* monoclinic Ag<sub>2</sub>ZnSiS<sub>4</sub> (Pc, #7), temperature: 300, bands: hse06, carriers: holes, doping: 19: derived from HSE06 and from r2SCAN's bands fitted to HSE06's (with spin-orbit coupling) calculated band gap with SOC 2.92 eV [lab value: band gap = 3.28 eV (monoclinic, direct)]
* trigonal Lu<sub>2</sub>O<sub>2</sub>S (P-3m1, #164), temperature: 300, carriers: holes, doping: 19: derived from HSE06 and from r2SCAN's bands with HSE06's correction to the gap (with spin-orbit coupling) calculated band gap with SOC 4.12 eV [lab value: optical gap = 4.48 eV (at an unstated temperature, by diffuse reflectance, on a powder)]